Calculated properties

indium gallium antimonide (InGa3Sb4) (No. 215); DFT-PBEsol; isotropically averaged linear thermal expansion coefficient (TEC) at 300 K: 6.500 ppm/K; heat-capacity-weighted average of the mode Grüneisen parameters at 300 K: 0.723; constant-pressure heat capacity at 300 K: 192.16 J/(mol K); absolute entropy at 298.15 K: 322.00 J/(mol K)
hexagonal La2O3 (P-3m1), at 6 GPa; DFT-PBEsol; lowest optical phonon frequency at Γ (imaginary shown as negative): 112.1 cm⁻¹; isotropically averaged linear thermal expansion coefficient (TEC) at 300 K: 8.748 ppm/K; heat-capacity-weighted average of the mode Grüneisen parameters at 300 K: 1.569; constant-pressure heat capacity at 300 K: 107.10 J/(mol K); absolute entropy at 298.15 K: 121.30 J/(mol K); vs lab value: La2O3 (P-3m1) at ambient pressure: heat capacity 108.78 J/(mol K) (298 K); La2O3 (hexagonal, P-3m1) at ambient pressure: linear thermal expansion coefficient 11.9 10⁻⁶/K, standard entropy 127.3 J/(mol K) (298.15 K)
SrZnPF (No. 129), temperature: 300; PET-MAD, anharmonic (SCPH), at 300 K, on a structure that the potential relaxed and DFT didn't; equilibrium volume at 300 K (SCPH, MLIP): 18.39 Å3/atom; S_vib (300 K, SCPH, MLIP): 122.0 J/(mol K); vs lab value: volume 18.31 Å³/atom (diffraction)
potassium sodium aluminum fluoride (K3Na3Al2F12) (No. 230); a learned potential, harmonic, on a structure that the potential relaxed and DFT didn't; edge ratio ν_high/ν_low of the lowest-lying vibrational band gap predicted by an ML potential (1 for a gapless spectrum): 1.08; ZPE (MLIP): 52.2 meV/atom; MLIP vibrational entropy S_vib at 298 K: 492 J/(mol K)
BSb (F-43m); PET-OMAD-S (machine-learned potential); isotropically averaged linear thermal expansion coefficient (TEC) at 300 K: 4.869 ppm/K; heat-capacity-weighted average of the mode Grüneisen parameters at 300 K: 0.825; constant-pressure heat capacity at 300 K: 37.82 J/(mol K); absolute entropy at 298.15 K: 43.44 J/(mol K)
Heusler Ru2TiSn (Fm-3m); r²SCAN, quasi-harmonic to first order, at constant pressure; heat capacity at constant pressure at 300 K (r2SCAN): 93.6 J/(mol K)
α-TiAu; DFT-PBEsol; lowest optical phonon frequency at Γ (imaginary shown as negative): 105.2 cm⁻¹; isotropically averaged linear thermal expansion coefficient (TEC) at 300 K: 9.541 ppm/K; heat-capacity-weighted average of the mode Grüneisen parameters at 300 K: 1.926; constant-pressure heat capacity at 300 K: 48.42 J/(mol K); absolute entropy at 298.15 K: 70.34 J/(mol K)
hafnium titanium carbide (Hf3TiC4) (No. 221); PET-OMAD-S (machine-learned potential); isotropically averaged linear thermal expansion coefficient (TEC) at 300 K: 6.597 ppm/K; heat-capacity-weighted average of the mode Grüneisen parameters at 300 K: 1.731; constant-pressure heat capacity at 300 K: 153.28 J/(mol K); absolute entropy at 298.15 K: 154.56 J/(mol K)
NbSiP (P4/nmm); PBEsol, quasi-harmonic to first order, at constant pressure; isobaric heat capacity Cp at 300 K (PBEsol): 64.5 J/(mol K)
otavite (CdCO3) (R-3c); DFT-PBEsol; lowest optical phonon frequency at Γ (imaginary shown as negative): 89.09 cm⁻¹; isotropically averaged linear thermal expansion coefficient (TEC) at 300 K: 8.276 ppm/K; heat-capacity-weighted average of the mode Grüneisen parameters at 300 K: 1.013; constant-pressure heat capacity at 300 K: 81.85 J/(mol K); absolute entropy at 298.15 K: 98.05 J/(mol K); vs lab value: linear thermal expansion coefficient 18.98 10⁻⁶/K (calcite type, along c, 298 K), heat capacity 82.39 J/(mol K) (G0_2 (calcite type), 298.15 K), standard entropy 103.9 J/(mol K) (otavite, 298.15 K, low-temperature heat capacity)
rock-salt tantalum carbide (TaC), at 6 GPa; DFT-PBEsol; isotropically averaged linear thermal expansion coefficient (TEC) at 300 K: 4.776 ppm/K; heat-capacity-weighted average of the mode Grüneisen parameters at 300 K: 1.896; constant-pressure heat capacity at 300 K: 36.74 J/(mol K); absolute entropy at 298.15 K: 40.26 J/(mol K); vs lab value: TaC (Fm-3m) at ambient pressure: linear thermal expansion coefficient 6.7 10⁻⁶/K (ceramic, mean up to this temperature), heat capacity 36.8 J/(mol K) (298.15 K), standard entropy 10.1 cal/(mol K) (298 K)
Ga2PSb (No. 156); DFT-PBEsol; absolute entropy at 298.15 K: 132.12 J/(mol K)
C14 zirconium dialuminide (ZrAl2) (No. 194); PET-OMat corrected by PBE, by thermodynamic integration; T_melt (ML potential + DFT correction): 1834 K; heat of fusion by a potential corrected by DFT: 91.5 kJ/mol; solid-to-liquid volume change predicted by a DFT-corrected ML potential: 9.3 %; vs lab value: melting point 1897 K
BaInS2Cl (Pmc21); PBEsol, harmonic, at constant volume; vibrational heat capacity at 298 K from PBEsol harmonic phonon calculations: 117.5 J/(mol K)
CaMg2Bi2 intermetallic (No. 164), at 1 GPa; DFT-PBEsol; absolute entropy at 298.15 K: 197.45 J/(mol K)
BaPtSb (P-6m2), element: Sb; r²SCAN+rVV10, harmonic, at constant volume; harmonic vibrational heat capacity at 298 K calculated with r2SCAN: 73.2 J/(mol K)
cesium zinc arsenide (CsZnAs) (No. 194), element: Cs; PBEsol, harmonic; PBEsol first phonon gap edge ratio (upper/lower, 1 if gapless): 1; phonon zero-point energy (ZPE) with the PBEsol functional: 20.6 meV/atom; PBEsol vibrational entropy S_vib at 298 K: 137.4 J/(mol K); phonon band centre of the Cs sublattice (DFT-PBEsol): 54 cm⁻¹; PBEsol average force constant of cesium: 25 N/m; single-axis r.m.s. vibration amplitude of cesium at 0 K calculated with the PBEsol functional: 0.0504 angstrom
hexagonal PtSn, at 2 GPa; DFT-PBEsol; lowest optical phonon frequency at Γ (imaginary shown as negative): 80.22 cm⁻¹; isotropically averaged linear thermal expansion coefficient (TEC) at 300 K: 8.577 ppm/K; CTE perpendicular to c at 300 K: 9.336 ppm/K; CTE ∥ c at 300 K: 7.061 ppm/K; heat-capacity-weighted average of the mode Grüneisen parameters at 300 K: 1.963; constant-pressure heat capacity at 300 K: 49.56 J/(mol K); vs lab value: PtSn (P63/mmc) at ambient pressure: heat capacity 50.2 J/(mol K) (298.15 K)
CuIr3 (Pm-3m); PET-OMAD-S (machine-learned potential); isotropically averaged linear thermal expansion coefficient (TEC) at 300 K: 8.954 ppm/K; heat-capacity-weighted average of the mode Grüneisen parameters at 300 K: 2.712; constant-pressure heat capacity at 300 K: 98.12 J/(mol K); absolute entropy at 298.15 K: 151.28 J/(mol K)
Hg4Te3Se (No. 215); DFT-PBEsol; isotropically averaged linear thermal expansion coefficient (TEC) at 300 K: 4.776 ppm/K; heat-capacity-weighted average of the mode Grüneisen parameters at 300 K: 0.515; constant-pressure heat capacity at 300 K: 196.08 J/(mol K); absolute entropy at 298.15 K: 420.72 J/(mol K)
RbK3Cl4 (Pm-3m); PET-OMAD-S (machine-learned potential); isotropically averaged linear thermal expansion coefficient (TEC) at 300 K: 40.29 ppm/K; heat-capacity-weighted average of the mode Grüneisen parameters at 300 K: 1.668; constant-pressure heat capacity at 300 K: 206.88 J/(mol K); absolute entropy at 298.15 K: 351.84 J/(mol K)
β-sodium disulfide, temperature: 300; self-consistent phonons (a learned potential corrected by PBEsol, on DFT's structure as the potential relaxed it when warm); vibrational entropy at 300 K by SCPH in a potential corrected to PBEsol: 4.04 k_B per atom; temperature above which SCPH gives no imaginary phonon modes (PBEsol-corrected potential): 0.0 K; vs lab value: Na2S2 (P-62m): standard entropy 25 cal/(mol K) (298 K)
Mg4H3F5 (No. 44); DFT-PBEsol; orientationally averaged electronic relative permittivity εr,∞: 2.459; isotropically averaged linear thermal expansion coefficient (TEC) at 300 K: 9.445 ppm/K; heat-capacity-weighted average of the mode Grüneisen parameters at 300 K: 0.800; constant-pressure heat capacity at 300 K: 205.0 J/(mol K); absolute entropy at 298.15 K: 192.1 J/(mol K); directionally averaged long-wavelength refractive index: 1.568
In4P3Sb (P-43m); DFT-PBEsol; lowest optical phonon frequency at Γ (imaginary shown as negative): 52.14 cm⁻¹; isotropically averaged linear thermal expansion coefficient (TEC) at 300 K: 4.833 ppm/K; heat-capacity-weighted average of the mode Grüneisen parameters at 300 K: 0.611; constant-pressure heat capacity at 300 K: 185.44 J/(mol K); absolute entropy at 298.15 K: 284.48 J/(mol K)
gallium fluoride (GaF3) (No. 167); PET-OMAD-S (machine-learned potential); lowest optical phonon frequency at Γ (imaginary shown as negative): 129.5 cm⁻¹; isotropically averaged linear thermal expansion coefficient (TEC) at 300 K: 22.87 ppm/K; CTE perpendicular to c at 300 K: 35.41 ppm/K; CTE ∥ c at 300 K: -2.187 ppm/K; heat-capacity-weighted average of the mode Grüneisen parameters at 300 K: 0.745; constant-pressure heat capacity at 300 K: 83.68 J/(mol K); vs lab value: heat capacity 89 J/(mol K) (298.15 K)
SrHf(BO3)2 (No. 148), element: Sr; PBEsol, harmonic; PBEsol first phonon gap edge ratio (upper/lower, 1 if gapless): 1.12; phonon zero-point energy (ZPE) with the PBEsol functional: 91.6 meV/atom; PBEsol vibrational entropy S_vib at 298 K: 182 J/(mol K); phonon band centre of the Sr sublattice (DFT-PBEsol): 120 cm⁻¹; PBEsol average force constant of strontium: 91 N/m; single-axis r.m.s. vibration amplitude of strontium at 0 K calculated with the PBEsol functional: 0.0433 angstrom
wurtzite beryllium oxide (BeO) (No. 186); DFT-PBEsol; lowest optical phonon frequency at Γ (imaginary shown as negative): 323.7 cm⁻¹; isotropically averaged linear thermal expansion coefficient (TEC) at 300 K: 4.341 ppm/K; CTE perpendicular to c at 300 K: 4.518 ppm/K; CTE ∥ c at 300 K: 3.988 ppm/K; heat-capacity-weighted average of the mode Grüneisen parameters at 300 K: 0.910; constant-pressure heat capacity at 300 K: 25.88 J/(mol K); vs lab value: linear thermal expansion coefficient 9 10⁻⁶/K (average value), linear thermal expansion coefficient 8.5 10⁻⁶/K (hexagonal, single crystal, in the basal plane, 293 to 1073 K), linear thermal expansion coefficient 6.3 10⁻⁶/K (along c, 301 to 525 K), Grüneisen parameter 1.27, heat capacity 25.4 J/(mol K) (298.15 K)
lanthanum palladium germanide (LaPdGe) (No. 44); a learned potential, quasi-harmonic to first order, at constant pressure, on a structure that the potential relaxed and DFT didn't; molar heat capacity Cp at 300 K using a machine-learning force field: 74.1 J/(mol K)
hafnium scandium boride (HfSc3B8) (No. 191); DFT-PBEsol; isotropically averaged linear thermal expansion coefficient (TEC) at 300 K: 5.327 ppm/K; heat-capacity-weighted average of the mode Grüneisen parameters at 300 K: 1.268; constant-pressure heat capacity at 300 K: 193.9 J/(mol K); absolute entropy at 298.15 K: 139.9 J/(mol K)
RbAl3P6O20 (No. 20); r²SCAN, quasi-harmonic to first order, at constant pressure, with the electrons' part, if any; heat capacity at constant pressure at 300 K (r2SCAN): 462 J/(mol K)
cubic SrF2 (Fm-3m); DFT-PBEsol; lowest optical phonon frequency at Γ (imaginary shown as negative): 216.6 cm⁻¹; isotropically averaged linear thermal expansion coefficient (TEC) at 300 K: 17.84 ppm/K; heat-capacity-weighted average of the mode Grüneisen parameters at 300 K: 1.684; constant-pressure heat capacity at 300 K: 69.78 J/(mol K); absolute entropy at 298.15 K: 82.05 J/(mol K); vs lab value: linear thermal expansion coefficient 17.6 10⁻⁶/K, Grüneisen parameter 1.62 (298 K, from thermal expansion, thermal and elastic data), heat capacity 69.9 J/(mol K) (295 K), standard entropy 82 J/(mol K) (cubic)
Ga3Al4Si3As6 (No. 160); PBEsol, quasi-harmonic to first order, at constant pressure, with the electrons' part, if any; isobaric heat capacity Cp at 300 K (PBEsol): 358 J/(mol K)